Computed values

HSE06 gives K3PuO4(OH)2·2H2O (P2_1/c) a calculated bandgap energy of 3.31 eV.
SCAN+rVV10 predicts that Au5Zn4Al (P4/mmm) has a calculated bandgap energy of 0.00 eV.
r2SCAN predicts that a (100) film of Au2Ag3 (about 10 Å thick) has a calculated bandgap energy of 0.00 eV.
r2SCAN predicts that LiHC2O2 (P-1) has a calculated bandgap energy of 3.59 eV.
As measured, ScPt (Pm-3m) has a band gap of 0 eV (CsCl type, a metal, no gap). r2SCAN gives B2 ScPt (Pm-3m) a calculated bandgap energy of 0.00 eV.
HSE06 gives Mg30CoFeO32 (P4/mmm) a calculated bandgap energy of 3.15 eV.
r2SCAN predicts that K2HfSi3O9 (P63/m) has a calculated bandgap energy of 5.61 eV.
r2SCAN+rVV10 gives MgAl2Te4 (Pmm2) a calculated bandgap energy of 1.03 eV.
HSE06 predicts that CoF2 (P42/mnm) has a calculated bandgap energy of 5.03 eV.
HSE06 gives Na2MnU2(C2O4)6·4H2O (P-1) a calculated bandgap energy of 3.09 eV.
DD-RSH-CAM gives Tl3TaSe4 (I-43m) a calculated bandgap energy of 2.79 eV.
HSE06 predicts that BaRuSbO6 (P312) has a calculated bandgap energy of 2.49 eV.
HSE06 gives LiTlFe2Br8 (C2/m) a calculated bandgap energy of 2.71 eV.
HSE06 gives MgFeTi4O10 (Amm2) a calculated bandgap energy of 1.97 eV.
mTASK gives RaTe2 (C2/c) a calculated bandgap energy of 1.09 eV.
SCAN predicts that InYSn2 (P4/mmm) has a calculated bandgap energy of 0.00 eV.
SG4 gives LaZrN2 (R-3m) (+1.5% biaxial strain in the (0001) plane) a calculated bandgap energy of 0.00 eV.
HSE06 gives Y2BiH3 (C2/m) a calculated bandgap energy of 0.30 eV.
Experimentally, Ag0.5Ga0.5Ge0.5Se2 (alloy, I-42d) has a band gap of 1.85 eV (optical absorption). G0W0 with spin-orbit coupling predicts that AgGaGeSe4 (I-4) has a calculated bandgap energy of 2.30 eV.
HSE06 predicts that Rb3ErF6 (Fm-3m) (remark: 4f levels left out) has a calculated bandgap energy of 7.88 eV.
HSE06 predicts that GeSiTe3 (P-3) has a calculated bandgap energy of 1.58 eV.
r2SCAN+rVV10 gives Fr2NbSCl5 (I4mm) a calculated bandgap energy of 2.21 eV.
Experimentally, B2O3 (P3121) has a band gap of 9.0 eV (α, hexagonal). GW (G0W0 from r2SCAN) predicts that alpha-B2O3 (P3121) has a calculated bandgap energy of 10.29 eV.
HSE06 gives Sn2MnO4 (P42/mbc) (remark: not the ground state; doubtful) a calculated bandgap energy of 0.35 eV.
r2SCAN gives ordered Cd0.2Zn0.8Se0.2Te0.8 (R3m) (under biaxial strain of +2.4% in the (10-10) plane, other dimensions fixed) a calculated bandgap energy of 0.66 eV.
r2SCAN+rVV10 gives AgBSe2 (P2_1) a calculated bandgap energy of 1.22 eV.
PBEsol+DMFT predicts that Hf2Zr2VN5 (C2/m) has a calculated bandgap energy of 0.00 eV.
evGW0@r2SCAN predicts that YCuOS (P4/nmm) has a calculated bandgap energy of 2.40 eV.
r2SCAN gives Li4AlNbO6 (C2) a calculated bandgap energy of 4.25 eV.
HSE06 gives CaY2F8 (C2/m) a calculated bandgap energy of 9.35 eV.
MS-PBEl gives SrZn2InGa(100) (Imm2) (8.7 Å thick film) a calculated bandgap energy of 0.00 eV.
In the lab, BP (zinc blende, F-43m) shows a band gap of 2.0 eV. MS2 predicts that wurtzite BP has a calculated bandgap energy of 1.46 eV.